First-principles data

| formula | space group | functional | result | observed |
|---|---|---|---|---|
| Cu3GeBr2F6 | C2/m | DFT-HSE06 | calculated Eg (direct) 0.16 eV | - |
| LiAsF6·3H2O | P63mc, no. 186 | DFT-HSE06 | calculated Eg (direct) 6.27 eV; calculated band gap with SOC 6.26 eV | - |
| hexagonal zinc monoselenide | - | DFT-HSE06 | calculated Eg (direct) 2.46 eV; calculated band gap with SOC 2.32 eV; calculated lowest direct energy gap with spin–orbit effects 2.32 eV | band gap 2.8 eV (wurtzite), band gap 2.87 eV (at 15 K, by transmission spectroscopy, on a single crystal) |
| CoH2Br2 | C2/m, no. 12 | DFT-HSE06 | calculated Eg (direct) 4.00 eV | - |
| Mn2TiWO6 | P21/c, no. 14 | r2SCAN+U | calculated Eg (direct) 1.24 eV | - |
| Ca5(BO3)3F | Cm, no. 8 | vdW-DF3-opt2 | calculated Eg (direct) 4.29 eV | - |
| dolomite CaMg(CO3)2 | R-3 | PBE+D3 | calculated Eg (direct) 5.51 eV | - |
| Pu2BrCl8 | P-1, no. 2 | DFT-HSE06 | calculated Eg (direct) 1.64 eV | - |